Values from experiment

Researchers measured LuFeZn4O7 ((1,4)-type, P63/mmc, Z = 2) and found that its unit cell volume is 311.8 Å³.
Researchers measured Ti5Si3 (D8_8 (Mn5Si3 type), P63/mcm, Z = 2) and found that its unit cell volume is 249.1 Å³.
Researchers measured NbF4 (I4/mmm, 10 atoms per cell, single crystal, 293 K, single-crystal X-ray diffraction) and found that its unit cell volume is 135.9 Å³.
Researchers measured SrCuO2 (Cmcm, 16 atoms per cell) and found that its unit cell volume is 229.2 Å³.
Researchers measured C10H14CdN4O4 (P-1, 33 atoms per cell, 293 K, diffraction) and found that its unit cell volume is 332.6 Å³.
When CHN2 (P21/c, 32 atoms per cell, 293 K, diffraction) is measured, the unit cell volume is 336.7 Å³.
When IrSb3 (skutterudite, Im-3, 32 atoms per cell, 300 K, powder XRD Rietveld) is measured, the unit cell volume is 791.4 Å³.
When K3Li2Nb5O15 (P4bm, Z = 2, K2O:Li2O:Nb2O5 = 31:26:43 mol%) is measured, the unit cell volume is 639.8 Å³.
When BaCuSi4O10 (P4/ncc, 64 atoms per cell, 298 K, diffraction) is measured, the unit cell volume is 894.4 Å³.
When Pr3SiSe2N3 (R-3, hexagonal axes, Z = 18, diffraction) is measured, the unit cell volume is 3217 Å³.
Researchers measured Al(H2O)6Cl3 (J2_2 type, R-3c, hexagonal axes, 132 atoms per cell) and found that its unit cell volume is 1422 Å³.
When K3YbSi2O7 (P63/mcm, 78 atoms per cell, diffraction) is measured, the unit cell volume is 1180 Å³.